First-principles data

formula & symmetry & case & functional & result & measured \\
\hline
Li3Sb & Fm-3m & -1.5% uniaxial strain along [111] & PBEsol & bulk modulus 36 GPa & - \\
BiScSe₃ & P2₁/m & no spin & r2SCAN+rVV10 & density 6.08 g/cm³; cohesive energy 4.14 eV/atom & - \\
zincblende cadmium monosulfide & - & - & LDA & energy of formation -0.68 eV/atom & formation enthalpy = -147.6 kJ/mol, or -0.7651 eV/atom (powder, 298 K, oxide melt drop solution calorimetry) \\
Zr₂N₂S & P3̄m1 & +1% biaxial strain in the (0001) plane & PBEsol & longitudinal speed of sound in a polycrystal 6.953 km/s; transverse speed of sound in a polycrystal 3.844 km/s; elastic Debye temperature 523.9 K & - \\
Rb2CdSiTe4 & I-42m & - & r2SCAN+rVV10 & energy of formation -0.75 eV/atom & - \\
indium mononitride & - & -1% uniaxial strain along [0001] & PBEsol & elastic Debye temperature 371.9 K & unstrained InN (wurtzite, P63mc): Debye temperature = 660 K (calorimetric, calorimetry) \\
Li3Ni3ReO8 & R-3m & - & r2SCAN+U & volume 9.9 Å³/atom & - \\
(PI3)(P3I5)(NH3)2 & P1 & - & HSE06 & calculated band gap 2.03 eV & - \\
Tl₂GeTe₅ & I4/mcm & - & r2SCAN+rVV10 & energy of formation -0.18 eV/atom & - \\
cadmium gallium sulfide & P3̄m1 & - & r2SCAN+rVV10 & density 4.18 g/cm³; cohesive energy 3.58 eV/atom & CdGa2S4 (defect chalcopyrite, I-4): density = 4.03 g/cm³ \\
antifluorite dimagnesium germanide & Fm3̄m & at 4.5 GPa & LDA & calculated smallest direct gap 1.305 eV & Mg2Ge (Fm-3m) at ambient pressure: smallest direct gap = 1.64 eV \\
chalcopyrite zinc germanium diphosphide & I4̄2d & - & PBE & density 4.05 g/cm³; energy above competing phases -28 meV/atom; cohesive energy 3.18 eV/atom & density = 4.17 g/cm³ (chalcopyrite) \\